DFT results

We ran LDA on substitutional Cl on the Te site (next to 3 Sc) in rhombohedral ScSbSeTe2 [No. 160] (12.5% Cl) and found that its average DOS within approximately ±0.4 eV of the Fermi level is 0.281 states/eV per atom.
We ran r2SCAN on tetragonal LiBS2 [No. 122] and found that its bulk modulus K is 74 GPa.
We ran MS2 on Hf2GeSi3 [C2] and found that its average DOS within approximately ±0.2 eV of the Fermi level is 0.295 states/eV per atom.
We ran rSCAN on cubic Li3Sb and found that its electron effective mass is 0.35 m_0.
When orthorhombic CsMgScTeSe2 [No. 63] is calculated with r2SCAN+rVV10, the density is 4.25 g/cm3, the energy relative to competing phases is 86 meV atom⁻¹ and the cohesive energy Ec is 4.00 eV/atom.
We ran r2SCAN on cubic Pd-Al compound PdAl [No. 198] and found that its average DOS within approximately ±0.2 eV of the Fermi level is 0.245 states/eV per atom.
When cubic Hf-Au-Al compound HfAu2Al [No. 225] is calculated with PBEsol, the density is 14.29 g/cm3, the mean NN distance is 2.828 Å, the cell length a is 6.532 Å and the Hf-site bond length averaged over the 8 nearest neighbours is 2.828 Å. When it is measured, a = 6.55 Å (Cu2AlMn type, from two-phase alloy of this nominal composition, X-ray powder diffraction).
We ran r2SCAN on tetragonal La3O4Cl [No. 123] and found that its ω_max(Γ) without LO-TO splitting is 526 cm⁻¹.
When tetragonal BaNi2Ge2 (barium nickel germanide) [No. 139] is calculated with r2SCAN+rVV10, the density is 6.67 g/cm3, the energy relative to competing phases is 30 meV atom⁻¹, the cohesive energy Ec is 4.53 eV/atom and the total density of states (TDOS) at EF is 0.53 per eV per atom.
When trigonal Pb2CGe [No. 156] is calculated with PBE, the formation enthalpy is 1.00 eV/atom.
We ran PBE on cubic La4Sb3P [No. 221] and found that its maximum zone-centre vibrational frequency of the computational cell is 146.2 cm⁻¹ and its excess enthalpy over a mechanical mixture of Fm-3m LaP and Fm-3m LaSb is 62.92 meV atom⁻¹.
We ran r2SCAN+D4 on tetragonal SbSCl [No. 129] and found that its density is 3.89 g/cm3 and its energy relative to competing phases is 127 meV atom⁻¹.
We ran r2SCAN on tetragonal NaAlGe (sodium aluminum germanide) [No. 129] and found that its negative of the ratio of the real to the imaginary part of the permittivity at 250 nm is 0.83, its R at 250 nm is 67 %, its light transmittance τv of a layer of thickness 10 nm under daylight illumination is 34 % and its variation of reflectance R with polarisation at 250 nm is 4 points.
When monoclinic K2S3O10 [No. 5] is calculated with PBE, the density is 1.88 g/cm3 and the cohesive energy Ec is 4.31 eV/atom.
When trigonal WPo3O9 [No. 147] is calculated with r2SCAN+rVV10, the static dielectric constant κ is 30.8.
When monoclinic P2SeS2 [No. 8] is calculated with r2SCAN+rVV10, the formation enthalpy is -0.10 eV/atom.
We ran the RPA on formation and cohesion (on PBEsol's orbitals) on Ti3Al [P63/mmc] (remark: from hcp Ti) and found that its formation energy E_f at the RPA level is -0.28 eV/atom. In the lab, it shows a formation enthalpy of -100 kJ/mol.
When rock-salt ZrC [Fm-3m] (at 16 GPa) is calculated with PET-OMAD-S (machine-learned potential), the volume is 11.9 A^3/atom. Experiment gives ZrC (Fm-3m) at ambient pressure a volume of 12.98 Å³/atom (298 K, diffraction).
When ScAu2 [I4/mmm] is calculated with r2SCAN, the density is 13.28 g/cm3, the energy relative to competing phases is -94 meV atom⁻¹, the cohesive energy Ec is 4.47 eV/atom and the total density of states (TDOS) at EF is 0.34 per eV per atom.
When a 2D sheet of tetragonal WCrO6 (tungsten chromium oxide) [No. 85] (1 layer) is calculated with rev-vdW-DF2, the cleaving energy is 0.43 J/m^2.
When NaTl [Pm-3m] is calculated with PBE, the formation enthalpy is -0.11 eV/atom. Experiment gives NaTl (Fd-3m) a formation enthalpy of -33.08 kJ/mol, or -0.1714 eV/atom (298 K).
When CrVO4-III is calculated with r2SCAN, the site magnetic moment (max.) is 2.34 μB, the net magnetization is 0.00 T and the lowest energy among non-FM spin configurations, referenced to FM is -16 meV per magnetic atom. In experiments on it, the ordered moment is 2.1 μB (CrVO4 type, for Cr, neutron diffraction).
When trigonal Au-Sn-In compound Au2SnIn [No. 156] is calculated with PBE (remark: doubtful), the average DOS within approximately ±0.2 eV of the Fermi level is 0.371 states/eV per atom.
We ran PBE, unrelaxed on CuCl2 [C2/c] and found that its avg. AM spin splitting (DFT-PBE) is 0.079 eV, its largest altermagnetic band splitting calculated with PBE is 0.30 eV and its max. site magmom (PBE) is 0.50 μB.